Calculations on Hf (Cmcm) with r²SCAN yield a Drude plasma energy ħΩ_p of 3.59 eV, an RMS Fermi velocity of 3.39 ×10⁵ m/s, a product of electrical resistivity ρ and carrier mean free path λ of 13.7 ×10⁻¹⁶ Ω m², a lowest plasma frequency ωp of 3.31 eV, a maximum plasma frequency of 3.85 eV and a product of resistivity and electron mean free path along the most favourable axis of 11.5 ×10⁻¹⁶ Ω m².
With r2SCAN+rVV10, we obtain for Pb6Se5S (C2/m) a Vzz at the S nucleus of 0.22 ×10²¹ V/m², a sulfur electric field gradient (EFG) asymmetry parameter of 0.50, a magnitude of the S quadrupole coupling constant of 0.373 MHz and a S NQR frequency ν_NQR (highest line) of 0.194 MHz.
Calculations on CaCo5O10 (C2/c) with r2SCAN+U yield an atomic volume of 11.7 Å^3/atom.
With r²SCAN, we obtain for stannite Cu2ZnSnS4 (T/K = 300) a phonon frequency below which 50% of the heat is carried of 40 cm⁻¹ and a phonon frequency below which 90% of the heat is carried of 82 cm⁻¹.
Calculations on holes in LiBa2ReN4 (P2_1/m) with HSE06 + SOC yield a thermopower S with 1e+18 carriers/cm³ at 300 K of 718 μV K⁻¹, a thermopower S with 1e+19 carriers/cm³ at 300 K of 520 μV K⁻¹, a thermopower S with 1e+20 carriers/cm³ at 300 K of 322 μV K⁻¹ and a thermopower S with 1e+21 carriers/cm³ at 300 K of 128 μV K⁻¹.
Calculations on a Ti vacancy in Mg4TiN4 (P-1) with HSE yield a (4+/2+) defect level above the top of the valence band of 1.01 eV, a (4+/2+) defect level below the bottom of the conduction band of 1.77 eV, a (2+/+) defect level above the top of the valence band of 1.82 eV and a (2+/+) defect level below the bottom of the conduction band of 0.96 eV.
With r²SCAN, we obtain for Ba2AgAu4Ga3 (P-4m2) an unscreened intraband plasma energy of 4.31 eV, a minimum unscreened plasma energy over polarizations of 3.57 eV, a lowest plasmon excitation energy of 9.42 eV, a localized surface plasmon resonance quality factor −ε1/ε2 at 633 nm of 0.51, a percentage of solar radiation absorbed by an opaque slab of 34 % and a visible light transmittance of a 10 nm film of 28 %.
Calculations on Mg2CdSe3 (Cc) with mBJ (remark: doubtful) yield a directionally averaged hole effective mass (harmonic mean) of 0.651 m0.
Calculations on La2Mg3 (P4/mmm) with r²SCAN yield a d ln μ/d ln V of the magnetic moment μ of 4.83 and a bulk modulus of 33.6 GPa.
With r²SCAN, we obtain for CrN (Immm) an atomic volume of 8.9 Å^3/atom. Experiment gives CrN (Fm-3m) a volume of 8.92 Å³/atom (diffraction).
Calculations on ordered Ga0.2Al0.8Sb (Imm2) with evGW0 yield a calculated band gap Eg of 1.81 eV. Experiment gives Ga0.2Al0.8Sb (alloy, F-43m) a band gap of 1.49 eV (300 K, cast ingot, p-type 8.6e17 to 2.8e18 cm-3, optical).
Calculations on Ca3MgAl6O12 (R3m) with r²SCAN yield a density ρ of 2.39 g/cm3, an E_compound − E_competing phases of 86 meV per atom and a cohesive energy (E_coh) of 6.00 eV atom⁻¹.
With r²SCAN, we obtain for AuScGeS3 (Cmcm) a magnitude of the Ge quadrupole coupling constant of 39.3 MHz and a Ge NQR frequency ν_NQR (highest line) of 6.46 MHz.
With r2SCAN shifted to the HSE06 gap, we obtain for Ca2US4 (Pbam) a refractive index n along [100] at λ = 589 nm of 2.30, a n (E ∥ b, λ = 589 nm) of 2.31 and an index of refraction for c-polarized light (589 nm) of 2.44.
Calculations on a (100) slab of GdCu2Si2 (I4/mmm) (4.0 Å thin film) with GGA-PBEsol yield a spin polarization near EF of -11.27 % and a highest spin moment of any atom of 6.768 μB.
Calculations on the (10-12) surface of Y5Si3 (P63/mcm) with r²SCAN yield a WF of 3.39 eV. In experiments on Y5Si3 (P63/mcm), the work function is 3.5 eV.
With r2SCAN with HSE06 band edges, we obtain for C on O's site in α-Al2O3 (R-3c) (in the growth that favours it most) (remark: further charges may be stable) a defect formation energy of the +3 charge state for EF at the valence band edge of -3.14 eV, a defect formation energy of the +2 charge state for EF at the valence band edge of -0.78 eV, a defect formation energy of the +1 charge state for EF at the valence band edge of 1.91 eV, a defect formation energy of the 0 charge state for EF at the valence band edge of 4.97 eV, a defect formation energy of the -1 charge state for EF at the valence band edge of 8.57 eV and a defect formation energy of the -2 charge state for EF at the valence band edge of 14.43 eV.
With HSE, we obtain for a configurationally random alloy of Zn(InxAl1−x)2Te4 (x = 0.75) (I-4) a calculated band gap Eg of 1.90 eV.
With r²SCAN, we obtain for Pd2Zn (I4/mmm) a Pd 4d electron count per atom (filled states) of 9.5, an occupied Pd 4d band center relative to the Fermi level of -2.61 eV, a Zn 3d electron count per atom (filled states) of 10 and an occupied Zn 3d band center relative to the Fermi level of -7.14 eV.
With HSE, we obtain for ordered Sn0.5Ge0.5Se2 (C2) (uniaxially strained by -3% along [100]) a minimum optical phonon frequency ω_min at the Γ point (imaginary modes negative) of 47.60 cm⁻¹.
Calculations on CsSbCl6 (R-3) with WC yield an enthalpy of formation of -1.13 eV atom⁻¹.
Calculations on a (101) slab of Ruddlesden–Popper Sr3Ru2O7 (I4/mmm) (Sr-terminated, with O, Sr and O beneath) with r²SCAN yield a WF of 1.99 eV.
With r2SCAN with HSE06 band edges, we obtain for F replacing S in ordered CuInTe0.5S1.5 (C2) (Wyckoff 4c, x = 0.25, y = 0.73, z = 0.73, in the chemical potential limit that most favors the defect) (remark: further charges may be stable) an E_form (EF at midgap) of 0.85 eV.
Calculations on MnGa2Br6 (C2/c) with r2SCAN+U+rVV10 yield a mean-field critical temperature of 53 K, a Weiss temperature of -54 K, a spin wave (SW) bandwidth WSW of 5.4 meV, a spin-wave velocity vsw (maximum) of 2.7 km/s and a velocity of the slowest spin waves of 0.38 km/s.